Simulation summary

PBEsol predicts that NaCl-type strontia (SrO) has a mean linear thermal expansion coefficient at 300 K of 12.81 10⁻⁶/K, a mean Grüneisen parameter at 300 K of 1.639, a heat capacity at constant pressure at 300 K of 45.76 J/(mol K) and an entropy at 298.15 K of 54.84 J/(mol K). When it is measured, the linear thermal expansion coefficient is 13.9 10⁻⁶/K (293 to 1473 K), the Grüneisen parameter is 1.694 (rock salt, 298 K, thermodynamic, from expansion, bulk modulus and heat capacity), the heat capacity is 45.4 J/(mol K) (300 K) and the standard entropy is 55.5 J/(mol K) (cubic, 298 K).
PBEsol gives KLiTe (space group P4/nmm) a mean linear thermal expansion coefficient at 300 K of 28.45 10⁻⁶/K, a mean Grüneisen parameter at 300 K of 1.351, a heat capacity at constant pressure at 300 K of 72.81 J/(mol K) and an entropy at 298.15 K of 113.97 J/(mol K).